Computed values

Q: What does HSE06 give for trigonal Bi₂SrO₆ (P3̄1m)?
A: The calculated least direct gap is 2.95 eV.

Task: estimate the HSE06 result for NiAs-type TiS ((101̄0) biaxial strain, ε = -0.8%).
Answer: volume 14 Å³/atom
Experimentally, unstrained TiS (P63/mmc) has a volume of 15.18 Å³/atom (diffraction).

Task: estimate the Boltzmann equation in PET-MAD, on a structure that the potential relaxed and DFT didn't, with Na's mass set to 6.9 result for cubic FeLuNaH₆ (F4̄3m) (temperature: 300, mass of: Na, mass: 6.9).
Answer: mean lattice thermal conductivity at 300 K by the Boltzmann equation in a learned potential, with one element's mass changed 14.16 W/(m K), lattice thermal conductivity in its best direction at 300 K by the Boltzmann equation in a learned potential, with one element's mass changed 14.16 W/(m K), lattice thermal conductivity in its worst direction at 300 K by the Boltzmann equation in a learned potential, with one element's mass changed 14.16 W/(m K), ratio of the best direction's lattice thermal conductivity to the worst's at 300 K by the Boltzmann equation in a learned potential, with one element's mass changed 1.00, mean lattice thermal conductivity with one isotope of each element at 300 K by the Boltzmann equation in a learned potential, with one element's mass changed 14.22 W/(m K) and mean width of the phonons, as a share of their frequency, at 300 K by the Boltzmann equation in a learned potential, with one element's mass changed 1.90 %

Task: estimate the MACE-MPA-0 (machine-learned potential) result for K2AgCl (Cmcm) (+2.25% shear strain between [001] and [100]).
Answer: energy relative to the unstrained cell 0.360 meV/atom and shear stress 0.146 GPa